[r2SCAN] Y3SbO7 (Cmcm), 121Sb Mössbauer spectrum: Sb Mössbauer shift δ (w.r.t. InSb) = 8.19 mm/s, signed quadrupole coupling constant (QCC) of Sb = -5.86 mm/s, electric field gradient Vzz at Sb = 13.4 ×10²¹ V/m², asymmetry parameter of the electric field gradient at Sb = 0.32
[r2SCAN] O4Rb2U (I4/mmm, no. 139): magnetic moment per atom = 0.00 μB/atom
[r2SCAN] OP4Y5 (I4, no. 79): bulk modulus B0 = 84 GPa
[r2SCAN] CaZn3Al2 (P6/mmm): electric field gradient Vzz at Ca = 1.22 ×10²¹ V/m², asymmetry parameter of the electric field gradient at Ca = 0.00, Ca quadrupolar coupling constant CQ (absolute value) = 1.20 MHz, highest Ca NQR frequency = 0.258 MHz, electric field gradient Vzz at Zn = -1.02 ×10²¹ V/m², asymmetry parameter of the electric field gradient at Zn = 0.77
[HSE06] Sr2MgBi2 (Cmc21), (110) surface, 14.1 Å film: computed band-gap energy = 0.84 eV
[r2SCAN] AlBaGaPd (R3m, no. 160): frequency of the lowest Γ-point optical mode (negative values denote imaginary frequencies) = 65.98 cm^-1
[r2SCAN] Ca5Ge3 (I4/mcm, no. 140): cell volume per atom = 27.3 Å³ per atom; vs lab value: volume 27.69 Å³/atom (diffraction)
[r2SCAN] Ag2CV2 (P-3m1, no. 164): calculated density = 8.10 g cm⁻³, signed distance to the hull of all other phases (positive above) = 125 meV per atom, cohesion energy = 4.74 eV atom⁻¹, electronic density of states at the Fermi level N(EF) = 0.59 per eV per atom
[r2SCAN] Ba2HfTiO6 (P4mm): electronic dielectric constant = 4.77, ionic part of the relative permittivity = 40.5, refractive index = 2.18, birefringence δ = 0.071, reflectivity below the band gap = 0.138, electronic polarizability volume = 18.3 Å³ per formula unit
[HSE06+SOC] Cd2P3I (C2/c), electrons: peak τ-scaled power factor σS²/τ at 300 K under the constraint abs(S) ≥ 100 μV K⁻¹ = 4.4 ×10¹⁰ W/(m K² s), peak τ-scaled power factor σS²/τ at 600 K under the constraint abs(S) ≥ 100 μV K⁻¹ = 13 ×10¹⁰ W/(m K² s), peak τ-scaled power factor σS²/τ at 900 K under the constraint abs(S) ≥ 100 μV K⁻¹ = 35 ×10¹⁰ W/(m K² s)
[r2SCAN] AlCaMgZn2 (I-4m2, no. 119): absorptive part of the interband relative permittivity at 0.5 eV = 31, absorptive part of the interband relative permittivity at 0.75 eV = 25, absorptive part of the interband relative permittivity at 1 eV = 19, absorptive part of the interband relative permittivity at 1.25 eV = 16, absorptive part of the interband relative permittivity at 1.5 eV = 20, absorptive part of the interband relative permittivity at 2 eV = 21
[r2SCAN] LaO3Y(111) surface (Ibca, no. 73), 2 O termination above O, from the bulk band edges: VBM depth below vacuum = 5.52 eV
[optB88-vdW] α-V2O5 (Pmmn), +0.5% biaxial strain in the (001) plane: computed band-gap energy = 1.74 eV; vs lab value: V2O5 (Pmmn): band gap 2.17 eV (n-type, bulk oxide)
[r2SCAN] Ag12O16P2RhW (F23, no. 196): cell volume per atom = 14.2 Å³ per atom
[LDA] AsPdV (P-62m, no. 189): cell volume per atom = 14.3 Å³ per atom
[LDA] BaInPdZn (R3m, no. 160): frequency of the lowest Γ-point optical mode (negative values denote imaginary frequencies) = 68.35 cm^-1